Simulation summary

Gd2Zr2O7 [Fd-3m] by DFT (r2SCAN) → gap slope with pressure -12.7 meV/GPa, computed gap slope with log volume 2.25 eV, computed least direct gap slope with log volume 2.12 eV, log moment slope with log volume 0.03, hydrostatic bulk modulus 177 GPa [measured: bulk modulus 156 GPa (powder)]